Ba2CaC6O6N6 [R-3, No. 148], silicon at the nitrogen position by DD-RSH-CAM (remark: further charges may be stable) → transition level ε(3+/2+) measured from the VBM 1.60 eV, transition level ε(3+/2+) measured down from the CBM 6.21 eV, transition level ε(2+/+) measured from the VBM 3.10 eV, transition level ε(2+/+) measured down from the CBM 4.71 eV, transition level ε(+/0) measured from the VBM 4.11 eV, transition level ε(+/0) measured down from the CBM 3.70 eV
Sc2Zr3TaN6 [C2/m, No. 12] by r2SCAN → partial DOS of Sc 3d states at EF per eV and Sc atom 0.23, partial DOS of Zr 4d states at EF per eV and Zr atom 0.46, partial DOS of Ta 5d states at EF per eV and Ta atom 0.63, partial DOS of N 2p states at EF per eV and N atom 0.096
Si3N2O3 [Cmcm] by r2SCAN (remark: doubtful: it relaxed to a cell whose proportions differ from the given one's by over 8%) → softest optical mode frequency at q = 0 (negative if unstable) 130.7 cm^-1, orientationally averaged electronic relative permittivity εr,∞ 3.694, static refractive index n(0) averaged over directions 1.922
CaLaInAl [F-43m] by r2SCAN → density of states at the Fermi energy 0.60 per eV per atom
ZrHfCu [P4/mmm, No. 123] by PET-OMat-S (machine-learned potential) → B0 108 GPa
Na4GeO4 [P-1, No. 2], nitrogen at the oxygen position, Wyckoff 2i, at 0.35 0.85 0.93 in direct coordinates by r2SCAN with HSE06 band edges → zero-phonon line energy E_ZPL for capture of a hole by the defect with charge -1 3.17 eV, lattice reorganization energy λ (h⁺ capture, initial q = -1) 1.03 eV, mean energy of the phonons coupled to hole capture by a centre of charge -1 57 meV, lower bound on the Huang–Rhys factor S for hole capture in charge state -1 18.1, classical barrier for nonradiative hole capture in charge state -1 1.12 eV, luminescence band maximum for radiative capture of a hole by the defect with charge -1 2.15 eV
ordered SnSe0.75S0.25 [R-3m, No. 166] by HSE06 → theoretical smallest direct gap 0.41 eV; vs expt.: SnSe0.75S0.25 (alloy, Pnma): band gap = 0.94 eV (300 K)
ordered Ga0.8Al0.2As [I-4, No. 82], +1.5% isotropic strain within the (001) plane by PBEsol → V/N 23.4 Å³ per atom